DFT results

Ba2CrSbSO5 in I4mm by r2SCAN meta-GGA => V/N 15 Å^3/atom
CuO in P42/mmc by r2SCAN+rVV10 => V/N 11 Å^3/atom [experimental value: CuO (C2/c): volume 9.85 Å³/atom (diffraction)]
rhombohedral Rh$_{4}$CuGe$_{2}$ in #166 by r2SCAN meta-GGA => V/N 14 Å^3/atom
RhPt in Pm-3m by PET-MAD-S 1.6 (machine-learned potential) => V/N 15 Å^3/atom